Simulation summary

| Formula | Symmetry | Case | Method | Result | experimental value |
|---|---|---|---|---|---|
| ordered In<sub>0.5</sub>Al<sub>0.5</sub>P | No. 115 | v<sub>P</sub> | HSE06 | zero-phonon energy for hole capture at a centre of charge 0 1.54 eV; structural relaxation energy after a defect of charge 0 captures a hole 0.37 eV; mean energy of the phonons coupled to hole capture by a centre of charge 0 26 meV; lower bound to the Huang-Rhys S factor for hole capture at a centre in charge state 0 14.1; classical activation energy for non-radiative capture of a hole by the defect with charge 0 0.92 eV; luminescence band maximum for radiative capture of a hole by the defect with charge 0 1.17 eV | - |
| C<sub>16</sub>H<sub>14</sub>O<sub>6</sub>Zn | No. 4 | - | r2SCAN+rVV10 | electron effective mass m* (in-plane) 9.8 mₑ; m<sub>e</sub>* (DOS) 7.8 mₑ; N<sub>C</sub> (300 K) 5.5e+20 cm^-3; energy separation between the two lowest conduction bands 0.00 eV; m<sub>h</sub>* 15 mₑ; in-plane effective mass of holes 30 mₑ | - |
| CaMnBr<sub>4</sub> | No. 12 | - | r2SCAN+U+rVV10 | average Bader charge of Ca 1.55 e; average Bader charge of Mn 1.36 e; average Bader charge of Br -0.73 e | - |
| MgCuZn(103) | No. 74 | - | r2SCAN | surface formation energy 1.35 J m-2 | - |
| AgRhS2 | R3m | - | r2SCAN | bulk modulus B<sub>0</sub> 98 GPa | - |
| CsAcSe<sub>2</sub> | No. 194 | lattice parameters set to CsAcS<sub>2</sub> values | PBEsol | ε(0) 10.6 | - |
| Ta<sub>3</sub>FeN | No. 63 | - | r2SCAN | atomic volume 13.8 Å³/atom | - |
| MoNi<sub>3</sub> | No. 223 | - | HSE06 | atomic volume 11.6 Å³/atom | MoNi3 (Pmmn): volume 11.90 Å³/atom (diffraction) |
| Nb12P7 | P-6 | - | r2SCAN | spectral width of the hyperbolic regime 0.00 eV; mean imaginary dielectric constant ε₂ due to interband transitions at wavelengths of 800 to 2500 nm 55 | - |
| NaPu₂F₇ | R-3m | - | r2SCAN+U | formation energy from the elements -3.91 eV atom⁻¹ | - |
| Tm(SeO<sub>3</sub>)F | No. 14 | - | r2SCAN | G-modulus 50.7 GPa; Young's modulus (Y) 125 GPa; Poisson ratio 0.23; density ρ 6.74 g/cc; bulk modulus 71.8 GPa; elastic anisotropy (universal index) 0.62 | - |
| Ca<sub>5</sub>Si<sub>4</sub>(010) | No. 12 | terminated by Ca<sub>5</sub>Si<sub>4</sub> over Ca<sub>5</sub>Si<sub>4</sub> | r2SCAN | direction-averaged surface stress (tensile positive) 0.5 N/m | - |
| Li<sub>4</sub>MnTiO<sub>6</sub> | No. 5 | - | r2SCAN+U | m*<sub>h</sub> (10° off [101]) 1.8 mₑ; hole effective mass along the b axis 2.6 mₑ; m*<sub>h</sub> (11° off [10−1]) 11 mₑ | - |
| Pd<sub>9</sub>InSb<sub>2</sub> | No. 164 | - | MACE-MPA-0 (machine-learned potential) | modulus of rigidity (Hill average) 44.45 GPa; modulus of elasticity (Hill average) 120.6 GPa; elastic stiffness coefficient c<sub>11</sub> 205.8 GPa; elastic stiffness coefficient c<sub>12</sub> 110.8 GPa; elastic stiffness coefficient c<sub>13</sub> 103.7 GPa; elastic stiffness coefficient c<sub>33</sub> 210.4 GPa | - |
| InGa<sub>4</sub>AlN<sub>6</sub> | No. 25 | - | HSE06 | computed electronic band gap 2.42 eV | - |
| K3V2AsO8 | P1 | - | r2SCAN | formation energy from the elements -2.25 eV atom⁻¹ | - |